Calculated properties

In the lab, CaF2 (fluorite, Fm-3m) at ambient pressure shows a highest zone-centre phonon of 323 cm⁻¹ (single crystal, 300 K, Raman spectroscopy). According to PBEsol, α-calcium fluoride (under 4 GPa pressure) (remark: without LO-TO splitting) has a highest zone-center phonon frequency of 342 cm-1.
In the lab, LiI (Fm-3m) shows a highest zone-centre phonon of 144 cm⁻¹ (film, far-infrared transmission). At the PBE level, lithium iodide (Fm3̄m) (-1% [001] uniaxial strain) (remark: without LO-TO splitting) shows a highest zone-center phonon frequency of 130 cm-1.
At the PBEsol level, GaAl₂P₂As (I4̄m2) (remark: without LO-TO splitting) shows a highest zone-center phonon frequency of 438 cm-1.
According to PBEsol, antiperovskite Ca₃NSb (ε_biax = -3% in the (111) plane) (remark: without LO-TO splitting) has a highest zone-center phonon frequency of 350 cm-1.
At the r2SCAN level, dilithium hydrogen phosphate (Pmn2₁) (remark: without LO-TO splitting) shows a highest zone-center phonon frequency of 3492 cm-1.
In experiments on BP (zinc blende, F-43m) at ambient pressure, the highest zone-centre phonon is 794 cm⁻¹ (300 K, Raman scattering). At the PBEsol level, zinc-blende BP (F-43m) (at 2 GPa) (remark: without LO-TO splitting) shows a highest zone-center phonon frequency of 819 cm-1.
According to PBEsol, Co₂RuNb (P4/mmm) (remark: without LO-TO splitting) has a highest zone-center phonon frequency of 240 cm-1.
According to PET-OMAD-S (machine-learned potential), TiTa2NbN4 (I-4m2) (remark: without LO-TO splitting) has a highest zone-center phonon frequency of 626 cm-1.